1. (010) orthorhombic TiSe surface (Pnma, no. 62), 5.1 Å thick: PBE (remark: doubtful: it includes the strain energy of another functional's geometry) surface energy per unit area 0.96 J/m2
2. GaCsSe$_{2}$-mC16: r2SCAN+rVV10 maximum phonon frequency ω$_{max}$ at the Gamma point (no NAC) 290 cm-1, position of the strongest Raman peak between 120 and 400 cm⁻¹ 206 cm-1, scattering efficiency S of the strongest band at Raman shifts from 120 to 400 cm⁻¹ 696.7 10⁻⁹ per cm and steradian, differential Raman cross-section per unit volume summed over all non-LO lines between 120 and 400 cm⁻¹ 990.3 10⁻⁹ per cm and steradian, peak area of the strongest Raman mode in the 120–400 cm⁻¹ region normalized to the area of the entire spectrum 43 %
3. wurtzite-derived Zn$_{2}$SbN$_{3}$ (Cmc2$_{1}$, no. 36): PBE density ρ 6.11 g cm⁻³, decomposition energy (negative if stable) 192 meV atom⁻¹, cohesive energy (E$_{coh}$) 3.28 eV/atom
4. orthorhombic InCdBr$_{3}$ (Pnma, no. 62): r2SCAN+rVV10 formation energy -0.93 eV/atom
5. hexagonal NbSnS$_{2}$ (P6$_{3}$/mmc, no. 194): optB86b-vdW density ρ 5.48 g cm⁻³, decomposition energy (negative if stable) -31 meV atom⁻¹, electronic DOS g(E$_{F}$) 0.29 per eV per atom; vs experiment: density = 5.51 g/cm³ (X-ray density, X-ray powder diffraction)
6. tetragonal TlS (I4/mcm, no. 140): AMSET in r2SCAN with spin-orbit coupling AMSET-predicted Seebeck coefficient α at 300 K for 10¹⁹ cm⁻³ electron doping -263 μV K⁻¹
7. Zr3InC (Pm-3m): r2SCAN density ρ 6.98 g cm⁻³, decomposition energy (negative if stable) 37 meV atom⁻¹, cohesive energy (E$_{coh}$) 6.06 eV/atom, electronic DOS g(E$_{F}$) 0.45 per eV per atom
8. LaSbOSe2 (P21/m): HSE06 theoretical band-gap energy 0.28 eV; vs experiment: LaSbOSe2 (P4/nmm): band gap = 1.0 eV (powder, diffuse reflectance)
9. orthorhombic Na$_{2}$TeO$_{3}$ (Pma2, no. 28), +1.5% uniaxial deformation along [100]: PBEsol hole eff. mass (directional harmonic avg.) 1.768 m₀, ΔE vs. the undeformed cell 0.943 meV atom⁻¹, axial stress under uniaxial loading (tensile positive) 1.257 GPa
10. orthorhombic UTeO$_{5}$ (Ama2, no. 40): r2SCAN+rVV10 formation energy -2.32 eV/atom; vs experiment: UTeO5 (schmitterite): formation enthalpy = -1603.1 kJ/mol (single crystal, 298.15 K, selected mean of two calorimetric values, solution calorimetry)
11. Ti3Tc2H2 (I4/mmm): r2SCAN net spin moment 0.00 Bohr magnetons per atom
12. fcc Rh: PBE DOS within ~0.4 eV of E$_{F}$ 1.444 states/eV per atom
13. hexagonal Y$_{2}$O$_{2}$S (P$\bar{3}$m1, no. 164): r2SCAN density ρ 4.89 g cm⁻³, decomposition energy (negative if stable) -105 meV atom⁻¹, cohesive energy (E$_{coh}$) 6.89 eV/atom; vs experiment: density = 4.86 g/cm³
14. galena (PbS): PBEsol average volume per atom 25.7 Å³ per atom; vs experiment: volume = 26.15 Å³/atom (diffraction)
15. tetragonal NiMnSrP$_{2}$ (P4/nmm, no. 129): r2SCAN maximum atomic magnetic moment μ$_{max}$ 3.58 μB, μ_0M_s 0.00 T, absolute spin polarisation at the Fermi level 0.0 %, lowest energy among non-FM spin configurations, referenced to FM -456 meV per magnetic atom
16. tetragonal PtRu (P4/mmm, no. 123): WC (remark: without LO-TO splitting) top zone-centre optical mode 210 cm-1
17. L12 YPd3 (Pm-3m): r2SCAN, from the Fermi surface ⟨ħω_p⟩ 4.70 eV
18. SmZn9 (P6/mmm): r2SCAN+rVV10 density ρ 7.77 g cm⁻³, decomposition energy (negative if stable) 158 meV atom⁻¹, electronic DOS g(E$_{F}$) 0.36 per eV per atom
19. YAgO2 (P63/mmc): PET-OMAD-S (machine-learned potential) average lattice thermal conductivity at 300 K 13.43 W/(m·K), phonon thermal conductivity perpendicular to the c-axis at 300 K 12.52 W/(m·K), κ$_{ph}$ ∥ c at 300 K 15.25 W/(m·K), average lattice thermal conductivity of the isotopically pure crystal at 300 K 13.53 W/(m·K)
20. tetragonal NiPtCoFe (P4/mmm, no. 123), neutral Pt-on-Fe antisite defect, supercell of 32 atoms: PBE DOS within ~0.4 eV of E$_{F}$ 0.889 states/eV per atom, electron spin polarization in an energy window around E$_{F}$ -43.26 %, net spin magnetization integrated over the cell 41.12 μB, largest atomic spin magnetic moment 2.957 μB
21. hexagonal NiMn$_{4}$Sb$_{5}$ (P$\bar{6}$m2, no. 187): r2SCAN maximum atomic magnetic moment μ$_{max}$ 3.88 μB, μ_0M_s 0.85 T, absolute spin polarisation at the Fermi level 0.0 %, lowest energy among non-FM spin configurations, referenced to FM 5 meV per magnetic atom
22. tetragonal ordered Ta$_{0.5}$Nb$_{0.5}$C (P4/mmm, no. 123), SL with (m, n) = (1, 1): r2SCAN out-of-plane (c-axis) ρλ product 7.167 10⁻¹⁶ Ω m²
23. orthorhombic CdAg$_{2}$ (Cmcm, no. 63): PBEsol with the coupling to phonons electronic specific heat coefficient γ 2.27 mJ/(mol K²)
24. γ-CuBr: PBEsol lattice parameter along the a axis 5.589 Å, density ρ 5.459 g cm⁻³, mean nearest-neighbor separation 2.420 Å, d$_{min}$(Cu–first shell) 2.420 Å, distance from Cu to its farthest first-shell neighbor 2.420 Å; vs experiment: a = 5.69 Å (γ, cubic), density = 5.1 g/cm³
25. hexagonal Ru$_{3}$LaGe$_{2}$ (P6/mmm, no. 191): r2SCAN net spin moment 0.00 Bohr magnetons per atom
26. hexagonal Cd$_{7}$Ti$_{2}$B$_{2}$ (P$\bar{6}$m2, no. 187): r2SCAN compression modulus 65 GPa
27. ThNi4Pt (Cmmm): r2SCAN density ρ 12.53 g cm⁻³, decomposition energy (negative if stable) -29 meV atom⁻¹, cohesive energy (E$_{coh}$) 5.59 eV/atom, electronic DOS g(E$_{F}$) 0.73 per eV per atom
28. cubic GaAcSi (P2$_{1}$3, no. 198): r2SCAN net spin moment 0.00 Bohr magnetons per atom
29. antifluorite Li$_{2}$S: GW (G0W0@PBEsol) theoretical band-gap energy 4.95 eV
30. orthorhombic HgAsNI$_{2}$ (Amm2, no. 38), P = 1.5 GPa: vdW-DF-cx theoretical band-gap energy 0.94 eV
31. tetragonal ordered BeSe$_{0.5}$S$_{0.5}$ (P$\bar{4}$m2, no. 115), SL with (m, n) = (2, 2): PBEsol theoretical band-gap energy 2.51 eV
32. BeClF (I-4): r2SCAN density ρ 1.98 g cm⁻³, decomposition energy (negative if stable) 24 meV atom⁻¹, cohesive energy (E$_{coh}$) 4.52 eV/atom